Computed values

Cs2AgSbCl6 double perovskite in Fm-3m
functional: BLYP
V/N: 34.2 A^3/atom
experiment: volume = 30.32 Å³/atom (213 K, diffraction)

Ga3Al4 in Immm
functional: r2SCAN
computed electronic band gap: 0.00 eV

tetragonal ZrRhAu2 in I4/mmm
functional: r2SCAN
density of states at the Fermi level with spin-orbit coupling: 0.29 per eV per atom

hexagonal Zn2ZrON2 in P6_3mc
functional: r2SCAN
density: 5.65 g/cm³
signed distance to the hull of all other phases (positive above): 86 meV/atom
cohesive energy of the solid: 4.74 eV per atom

monoclinic Ra2Cu2PuSe5 in C2/m
functional: r²SCAN+rVV10 shifted to the HSE06 gap
computed onset–gap separation (E_onset − E_gap): 0.13 eV
direct optical absorption onset E_onset at 10 μm⁻¹: 0.80 eV
direct optical absorption coefficient α at λ = 589 nm: 7.8 per μm
ideal solar cell efficiency for a 0.5 μm thick absorber with direct absorption only: 2.6 %

tetragonal Be2CuInTe4 in I-42m, at the lattice parameters of Be2CuGaTe4
functional: r2SCAN
softest optical mode frequency at q = 0 (negative if unstable): 68.42 1/cm
mean high-frequency relative permittivity: 8.607
static refractive index n(0) averaged over directions: 2.934

monoclinic Hf3Cu2Zn4 in C2/m
functional: r2SCAN
reflectance dip wavelength: 410 nm
minimum reflectance of the dip: 40 %

monoclinic TaS5 in P2_1/m
functional: r²SCAN+rVV10
exfoliation energy per unit area: 18.0 meV/Å^2
non-dispersion part of the exfoliation energy: 4.28 meV/Å^2

monoclinic Cr3Fe in P2/m, 57Fe Mössbauer effect
functional: r2SCAN
chemical isomer shift of Fe relative to metallic α-iron: -0.11 mm/s
quadrupole splitting (QS) at the Fe site: -0.09 mm/s
principal EFG component V_zz at the Fe site: -0.52 ×10²¹ V/m²
electric field gradient asymmetry η at the iron nucleus: 0.43
m_spin(Fe, atomic sphere): 0.57 Bohr magnetons

NiAs-type BaO in P6_3/mmc, electrons as charge carriers
functional: r²SCAN + SOC
peak τ-scaled power factor σS²/τ at room temperature: 10 ×10¹⁰ W/(m K² s)
peak τ-scaled power factor σS²/τ at 600 K: 29 ×10¹⁰ W/(m K² s)
peak τ-scaled power factor σS²/τ at 900 K: 54 ×10¹⁰ W/(m K² s)

filled skutterudite CeRu4As12
functional: r2SCAN
electronic DOS at the Fermi energy: 0.049 per eV per atom

GaP, tantalum hopping between interstitial positions, zinc-blende, charge state 0, unpaired electrons: 1
functional: HSE06
remark: The search reached its limit of time before it had tried every likely hop, so a lower path is likelier than usual; If the spin changes on the way, to 3 unpaired electrons, the barrier in r2SCAN could be as low as 1.66 eV; If the spin changes on the way, to 3 unpaired electrons, the barrier in HSE06 could be as low as 1.70 eV; In earlier runs, with structures that HSE06 relaxed itself, its barrier was 1.95 eV, so r2SCAN's may not suit this or the later methods
barrier to long-range migration in 3D: 2.08 eV